Calculated properties

Q: What does r2SCAN+U give for quadruple perovskite LaMn3Cr4O12?
A: The bulk modulus B_0 is 218 GPa.

Task: estimate the PBEsol result for NaPd [Fd-3m] (remark: doubtful).
Answer: N(E) within ~0.2 eV of E_F 0.372 states/eV per atom

Q: What does r²SCAN give for Li9Sn [I41/a]?
A: The V/N is 19.3 Å³ per atom.

Task: estimate the r2SCAN+rVV10 result for MgNiO2 [P4/mmm].
Answer: ρ 5.29 g cm⁻³, E_hull (compound itself excluded from the hull) -5 meV/atom and cohesive energy of the solid 5.25 eV atom⁻¹

Q: What does vdW-DF-cx give for TlRhSnBr6 [C2]?
A: The total magnetic moment per atom is 0.00 Bohr magnetons per atom.

Q: What does r²SCAN give for Hf6NiSb2 [P-62m]?
A: The total magnetic moment per atom is 0.00 Bohr magnetons per atom.

Q: What does r2SCAN+rVV10 give for LiAl(CN2)2 [P2/m]?
A: The ρ is 2.44 g cm⁻³, the E_hull (compound itself excluded from the hull) is 47 meV/atom and the cohesive energy of the solid is 5.64 eV atom⁻¹.

Q: What does r²SCAN give for Ac2ZnGeO6 [Fm-3m]?
A: The volumetric elastic modulus is 181 GPa, the rigidity modulus is 98 GPa and the Young modulus is 249 GPa.

Q: What does PBEsol give for Si: the Si(001) surface with 2 Ge and 3 H added, structure ab777f?
A: The E − E_initial is -0.04 eV.

Q: What does PBEsol give for B2 ScCu?
A: The Θ_D (elastic) is 369.7 K.

Q: What does r²SCAN give for Ba2Mg14Pt3 [R-3m]?
A: The ρ is 4.64 g cm⁻³, the E_hull (compound itself excluded from the hull) is 29 meV/atom, the cohesive energy of the solid is 2.77 eV atom⁻¹ and the Fermi-level density of states is 0.44 per eV per atom.

Task: estimate the PBEsol with the coupling to phonons result for YRh3B2 [P6/mmm].
Answer: electronic specific heat coefficient γ 8.13 mJ/(mol K²)

Task: estimate the PBEsol result for LaZn [Pm-3m] (-1.5% (110) biaxial strain, out-of-plane dimension fixed).
Answer: lowest zone-center optical phonon frequency (negative if imaginary) 124.5 cm⁻¹

Q: What does r²SCAN give for NaLiAu [Fmmm]?
A: The bulk resistivity at room temperature is 6.3 micro-ohm cm.

Q: What does r2SCAN+rVV10 give for Lu2SbI2 [P-3m1]?
A: The formation energy is -1.32 eV atom⁻¹.

Q: What does the Bethe-Salpeter equation (on r2SCAN's bands) give for β-SbO2?
A: The BSE-calculated electron–hole binding energy of the lowest-lying spin-singlet exciton is 0.339 eV.

Task: estimate the PBEsol result for Na2MoO4 [Fd-3m].
Answer: formation energy -2.12 eV atom⁻¹
In experiments on Na2MoO4 (Fd-3m), the formation enthalpy is -1468.1 kJ/mol (298 K).

Task: estimate the PBEsol result for ZrTe [P-6m2] (uniaxial [0001] strain of -1.2%).
Answer: V/N 23.3 Å³ per atom
When unstrained ZrTe (P-6m2) is measured, the volume is 23.63 Å³/atom (diffraction).

Task: estimate the rev-vdW-DF2 result for a freestanding sheet of Bi2SeTe2 (bilayer, 0° twist, Te atop Bi).
Answer: calculated min. direct gap 0.651 eV

Q: What does PBE give for FeCoP [P-62m]?
A: The ρ is 7.41 g cm⁻³, the E_hull (compound itself excluded from the hull) is 14 meV/atom, the cohesive energy of the solid is 5.01 eV atom⁻¹ and the Fermi-level density of states is 0.27 per eV per atom.

Q: What does r²SCAN give for KZn4SbAs2 [R-3m]?
A: The ρ is 5.09 g cm⁻³, the E_hull (compound itself excluded from the hull) is 6 meV/atom and the cohesive energy of the solid is 2.21 eV atom⁻¹.

Q: What does LAK give for LaIr2Si2 [I4/mmm] (remark: doubtful: it includes the strain energy of another functional's geometry)?
A: The formation energy is -1.11 eV atom⁻¹.

Q: What does r²SCAN give for YNi2Si3 [I4/mmm]?
A: The total magnetic moment per atom is 0.00 Bohr magnetons per atom.

Q: What does PBEsol give for B2 RuAl (+1.6% biaxial strain parallel to (001))?
A: The V/N is 13.4 Å³ per atom.
Experimentally, unstrained RuAl (Pm-3m) has a volume of 13.39 Å³/atom (diffraction).